Task: estimate the PET-OMAD-S (machine-learned potential) result for Y4AsTe3 (Cmmm) (remark: without LO-TO splitting).
Answer: highest optical phonon frequency at Γ 210 cm⁻¹

Q: What does HSE06+D3 give for monobromosilane (SiH3Br) (Cmc2_1) (pressure: 4 GPa) (remark: without LO-TO splitting)?
A: The highest optical phonon frequency at Γ is 2361 cm⁻¹.

Task: estimate the PBEsol result for Hf3Ru2Ir (P4/mmm) (remark: without LO-TO splitting).
Answer: highest optical phonon frequency at Γ 202 cm⁻¹

Task: estimate the r2SCAN+U result for MnVF5 (C2/c) (remark: without LO-TO splitting).
Answer: highest optical phonon frequency at Γ 605 cm⁻¹

Experimentally, unstrained ZnS (F-43m) has a highest zone-centre phonon of 277 cm⁻¹ (Raman scattering at room temperature).
Q: What does PBEsol give for sphalerite (zinc monosulfide) ([110] axis strained uniaxially by +1%) (remark: without LO-TO splitting)?
A: The highest optical phonon frequency at Γ is 280 cm⁻¹.

Task: estimate the r²SCAN result for SrGeSeO6 (P312) (remark: without LO-TO splitting).
Answer: highest optical phonon frequency at Γ 738 cm⁻¹

Task: estimate the PBEsol result for ZrVSb (I4/mmm) (remark: without LO-TO splitting).
Answer: highest optical phonon frequency at Γ 292 cm⁻¹

Task: estimate the r²SCAN result for Ti6Ga2O (Fm-3m) (remark: without LO-TO splitting).
Answer: highest optical phonon frequency at Γ 497 cm⁻¹

Task: estimate the PBEsol result for ordered Hf0.75Ti0.25RhSb (P-43m) (remark: without LO-TO splitting).
Answer: highest optical phonon frequency at Γ 237 cm⁻¹

Task: estimate the HISS result for V3Pb (Pm-3n) (lattice parameters set to V3Pt values) (remark: without LO-TO splitting).
Answer: highest optical phonon frequency at Γ 342 cm⁻¹

Task: estimate the PET-OMat-S (machine-learned potential) result for ordered Cs2S0.5Se0.5 (P4/mmm) (remark: without LO-TO splitting).
Answer: highest optical phonon frequency at Γ 140 cm⁻¹

Q: What does HSE06 give for NiAs-type scandium monotelluride ([11-20] axis strained uniaxially by +3%) (remark: without LO-TO splitting)?
A: The highest optical phonon frequency at Γ is 212 cm⁻¹.

In experiments on CaWO4 (I41/a), the highest zone-centre phonon is 910 cm⁻¹ (spontaneous Raman).
Q: What does vdW-DF-cx give for tetragonal calcium wolframate (remark: without LO-TO splitting)?
A: The highest optical phonon frequency at Γ is 903 cm⁻¹.

Q: What does r²SCAN give for LaCu3S3 (P-31m) (remark: without LO-TO splitting)?
A: The highest optical phonon frequency at Γ is 323 cm⁻¹.

Task: estimate the r²SCAN result for europium tantalate (EuTaO4) (C2/c) (remark: without LO-TO splitting).
Answer: highest optical phonon frequency at Γ 802 cm⁻¹

Task: estimate the PBEsol result for LaY4 (I4/m) (remark: without LO-TO splitting).
Answer: highest optical phonon frequency at Γ 129 cm⁻¹

Task: estimate the PET-OMAD-S (machine-learned potential) result for Zn2Hg4Se3S3 (P1) (remark: without LO-TO splitting).
Answer: highest optical phonon frequency at Γ 305 cm⁻¹

Task: estimate the rVV10 result for Nb3MoS8 (R3m) (remark: without LO-TO splitting).
Answer: highest optical phonon frequency at Γ 374 cm⁻¹

Task: estimate the HSE06 result for Fe2PtPd (P4/mmm) (remark: without LO-TO splitting).
Answer: highest optical phonon frequency at Γ 241 cm⁻¹

Q: What does r²SCAN give for Ni20Al3B6 (Fm-3m) (remark: without LO-TO splitting)?
A: The highest optical phonon frequency at Γ is 581 cm⁻¹.

Task: estimate the PET-OMat-S (machine-learned potential) result for BaY2Ag3 (P4/mmm) (remark: without LO-TO splitting).
Answer: highest optical phonon frequency at Γ 133 cm⁻¹

Task: estimate the r²SCAN result for ScNi5 (P6/mmm) (remark: without LO-TO splitting).
Answer: highest optical phonon frequency at Γ 370 cm⁻¹

Q: What does r²SCAN give for ScIrGa5 (P4/mmm) (remark: without LO-TO splitting)?
A: The highest optical phonon frequency at Γ is 258 cm⁻¹.

Task: estimate the PBEsol+U result for europic chloride (EuCl3) (P2_1/m) (remark: without LO-TO splitting).
Answer: highest optical phonon frequency at Γ 262 cm⁻¹